First-principles data

hexagonal Fe6RuIr in P-6m2, hexagonal (superlattice with 1/1 periodicity) was studied in TM (remark: doubtful: it includes the strain energy of another functional's geometry), where its formation energy equals 0.11 eV atom⁻¹.

delta-CsPbI3 in Pnma, orthorhombic was studied in HSEsol, where its formation energy equals -1.13 eV atom⁻¹. As measured, it has a formation enthalpy of -538.9 kJ/mol (solution calorimetry in DMSO).

PtCu15 in P-6m2 was studied in r2SCAN, where its formation energy equals -0.02 eV atom⁻¹.

monoclinic NbMoAs2 in Pc, monoclinic (superlattice with 2/2 periodicity) was studied in r2SCAN, where its formation energy equals -0.51 eV atom⁻¹.

Within r2SCAN, trigonal CuAuSn2 in P-3m1, trigonal is found to have a formation energy of -0.08 eV atom⁻¹.

Within r2SCAN, tetragonal CuAuAl2Te4 in I-4, tetragonal is found to have a formation energy of -0.39 eV atom⁻¹.

Within r2SCAN, monoclinic CuAg2Zn3 in C2/m, monoclinic is found to have a formation energy of -0.01 eV atom⁻¹.

Within r2SCAN, orthorhombic TbFe6Al6 in Immm, orthorhombic is found to have a formation energy of -0.33 eV atom⁻¹.

Within r2SCAN, tetragonal Ti3FeAs2 in P-4m2, tetragonal is found to have a formation energy of -0.81 eV atom⁻¹.

Within r2SCAN, tetragonal La2NiPd4Ga3 in P-4m2, tetragonal is found to have a formation energy of -0.74 eV atom⁻¹.

Within optB88-vdW, cubic ordered In0.75Ga0.25Se in Pm-3m, cubic is found to have a formation energy of -0.48 eV atom⁻¹.

Within r2SCAN+rVV10, Pb2HgS2I2 in C2/m is found to have a formation energy of -0.58 eV atom⁻¹.

ScNi5Zn7 in Imm2 was studied in r2SCAN, where its formation energy equals -0.28 eV atom⁻¹.

hexagonal La5Sn3 in P6_3/mcm, hexagonal was studied in LDA (remark: doubtful: it includes the strain energy of another functional's geometry), where its formation energy equals -0.69 eV atom⁻¹.

hexagonal PdIn in P6_3/mmc, hexagonal was studied in SevenNet-0 (machine-learned potential), where its formation energy equals -0.45 eV atom⁻¹. As measured, PdIn (Pm-3m) has a formation enthalpy of -122.8 kJ/mol (powder, 320 K, liquid-tin solution calorimetry).

Within MACE-MPA-0 (machine-learned potential), rhombohedral V2GaC in R3m, rhombohedral is found to have a formation energy of -0.52 eV atom⁻¹.

Within r2SCAN+U+rVV10, KAg2MoBr8 in P-1 is found to have a formation energy of -0.73 eV atom⁻¹.

monoclinic TlMnInI4 in P2_1/m, monoclinic was studied in r2SCAN+U+rVV10, where its formation energy equals -0.68 eV atom⁻¹.

Within r2SCAN, hexagonal Ti3V2P3 in P6_3/mcm, hexagonal is found to have a formation energy of -1.12 eV atom⁻¹.

Within r2SCAN, tetragonal Ba5B4TeO14 in P4/mnc, tetragonal is found to have a formation energy of -2.75 eV atom⁻¹.

Within r2SCAN+rVV10, KMgInCl6 in P-31c is found to have a formation energy of -1.93 eV atom⁻¹.

Within r2SCAN, rhombohedral Sc3VRu4 in R-3m, rhombohedral is found to have a formation energy of -0.55 eV atom⁻¹.

Within r2SCAN+SOC, rhombohedral Ba4Zn2Al in R-3m, rhombohedral (remark: doubtful: it includes the strain energy of another functional's geometry) is found to have a formation energy of -0.11 eV atom⁻¹.

Mg4IrPt3 in P4/mmm was studied in r2SCAN, where its formation energy equals -0.77 eV atom⁻¹.

orthorhombic Ta3BC3 in Imm2, orthorhombic was studied in PBEsol, where its formation energy equals -0.20 eV atom⁻¹.

Within vdW-DF3-opt2, cubic Li2Pt3B in P4_332, cubic is found to have a formation energy of -0.55 eV atom⁻¹.

Within r2SCAN, tetragonal Co2Ni4In2BC in I4/mmm, tetragonal is found to have a formation energy of -0.08 eV atom⁻¹.

Within MACE-MPA-0 (machine-learned potential), monoclinic MgCd2ZnS4 in Pm, monoclinic is found to have a formation energy of -0.88 eV atom⁻¹.

tetragonal Ba2Sb in I4/mmm, tetragonal was studied in r2SCAN+rVV10, where its formation energy equals -1.10 eV atom⁻¹.

Within AM05, tetragonal MgCdSn2Sb4 in I-4, tetragonal (remark: doubtful: it includes the strain energy of another functional's geometry) is found to have a formation energy of -0.06 eV atom⁻¹.

AcSnSbO6 in P-31c was studied in r2SCAN, where its formation energy equals -2.37 eV atom⁻¹.

monoclinic SrPt4As6 in C2/c, monoclinic was studied in r2SCAN, where its formation energy equals -0.77 eV atom⁻¹.